At the PBEsol+DMFT level, Fe1 Sb2 Sc3 Ti3 (P-62m, hexagonal) shows a Sommerfeld coefficient γ of 47.565 mJ/(mol K²).
According to PBEsol+DMFT, L12 PtNi3 (applied [110]–[001] shear of +2.4%) has a Sommerfeld coefficient γ of 40.88 mJ/(mol K²).
At the PBEsol+DMFT level, a (100)-oriented In2 La1 Ni9 surface (P4/mbm, tetragonal) (4.1 Å slab) shows a Sommerfeld coefficient γ of 121.8 mJ/(mol K²).
According to PBEsol+DMFT, Co4ZnAl3 (P4/mmm) has a Sommerfeld coefficient γ of 7.680 mJ/(mol K²).
According to PBEsol+DMFT, Pd5Pb (R32) has a Sommerfeld coefficient γ of 5.958 mJ/(mol K²).
At the PBEsol+DMFT level, Al3 Ru4 W1 (I4/mmm, tetragonal) shows a Sommerfeld coefficient γ of 5.712 mJ/(mol K²).
At the PBEsol+DMFT level, a (001)-oriented Nb2 Ru1 surface (I4/mmm, tetragonal) (4.8 Å slab) shows a Sommerfeld coefficient γ of 12.870 mJ/(mol K²).
At the PBEsol+DMFT level, Mo1 O6 Rb1 Te1 (P312, trigonal) (uniaxial strain ∥ [0001]: +1%, transverse dimensions constant) shows a Sommerfeld coefficient γ of 7.596 mJ/(mol K²).
According to PBEsol+DMFT, C3 Mo2 V2 (R3m, rhombohedral) has a Sommerfeld coefficient γ of 11.914 mJ/(mol K²).
According to PBEsol+DMFT, a (100)-oriented Bi1 La1 Ni2 Sb1 surface (P4/nmm, tetragonal) (4.5 Å slab) has a Sommerfeld coefficient γ of 10.210 mJ/(mol K²).
According to PBEsol+DMFT, Cr1 Hf1 N1 (P4/nmm, tetragonal) (uniaxial [001] strain of +2%) has a Sommerfeld coefficient γ of 4.680 mJ/(mol K²).
At the PBEsol+DMFT level, Ge1 Ni1 (P2_13, cubic) shows a Sommerfeld coefficient γ of 1.114 mJ/(mol K²).
At the PBEsol+DMFT level, Au5 Ti3 (P4/mmm, tetragonal) shows a Sommerfeld coefficient γ of 26.024 mJ/(mol K²).
At the PBEsol+DMFT level, Ca2MgCo2 (C2/m) shows a Sommerfeld coefficient γ of 42.805 mJ/(mol K²).
According to PBEsol+DMFT, Mo1 N1 Ti1 (Imma, orthorhombic) has a Sommerfeld coefficient γ of 5.016 mJ/(mol K²).
According to PBEsol+DMFT, Ir1 Si1 V1 (P-62m, hexagonal) has a Sommerfeld coefficient γ of 33.93 mJ/(mol K²).
According to PBEsol+DMFT, Ag2 Cu1 In4 Ni1 (P-6m2, hexagonal) (1/1 SL) has a Sommerfeld coefficient γ of 9.576 mJ/(mol K²).
According to PBEsol+DMFT, Ge3 Rh1 Y1 (I4mm, tetragonal) has a Sommerfeld coefficient γ of 3.685 mJ/(mol K²).
At the PBEsol+DMFT level, Ti3Co2Cu (P4/mmm) (-3% biaxial strain in the (001) plane) shows a Sommerfeld coefficient γ of 29.220 mJ/(mol K²).
According to PBEsol+DMFT, a (0001)-oriented Co2 Ga2 Sn1 surface (P-3m1, trigonal) (4.9 Å slab) has a Sommerfeld coefficient γ of 9.370 mJ/(mol K²).
According to PBEsol+DMFT, Al2 Co3 Ni1 (Cm, monoclinic) ((100) biaxial strain, ε = -0.8%) has a Sommerfeld coefficient γ of 41.718 mJ/(mol K²).
At the PBEsol+DMFT level, Co3 Ga6 Ni2 Rh1 (I4/mmm, tetragonal) ((110) biaxial strain, ε = -3%) shows a Sommerfeld coefficient γ of 29.53 mJ/(mol K²).
At the PBEsol+DMFT level, S7 Se1 Sn3 V1 (P3m1, trigonal) (under biaxial strain of -3% in the (0001) plane, other dimensions fixed) shows a Sommerfeld coefficient γ of 45.26 mJ/(mol K²).
According to PBEsol+DMFT, MnFeAl4 (P4/mmm) has a Sommerfeld coefficient γ of 32.772 mJ/(mol K²).
At the PBEsol+DMFT level, Mo1 Os1 V2 (Fm-3m, cubic) shows a Sommerfeld coefficient γ of 4.732 mJ/(mol K²).
According to PBEsol+DMFT, a (010)-oriented Ag1 Fe2 S3 surface (P2_1/c, monoclinic) (9.2 Å slab) has a Sommerfeld coefficient γ of 30.864 mJ/(mol K²).
At the PBEsol+DMFT level, Au2 C1 N1 V4 (P-3m1, trigonal) shows a Sommerfeld coefficient γ of 13.720 mJ/(mol K²).
According to PBEsol+DMFT, ordered In2Ga0.5Al0.5Pd (P-6m2, hexagonal) has a Sommerfeld coefficient γ of 3.708 mJ/(mol K²).
In experiments on MnGe (P213), the Sommerfeld coefficient is 16 mJ/(mol K²). According to PBEsol+DMFT, MnGe (P213) has a Sommerfeld coefficient γ of 19.876 mJ/(mol K²).
According to PBEsol+DMFT, Au1 Ba2 Co1 N1 (P4/mmm, tetragonal) (external pressure of 1.5 GPa) has a Sommerfeld coefficient γ of 20.725 mJ/(mol K²).
According to PBEsol+DMFT, a (110) film of VPt8 (about 12 Å thick, with Pd for the outermost Pt) has a Sommerfeld coefficient γ of 24.336 mJ/(mol K²).
At the PBEsol+DMFT level, La1 Pd3 Si1 (P4mm, tetragonal) shows a Sommerfeld coefficient γ of 5.415 mJ/(mol K²).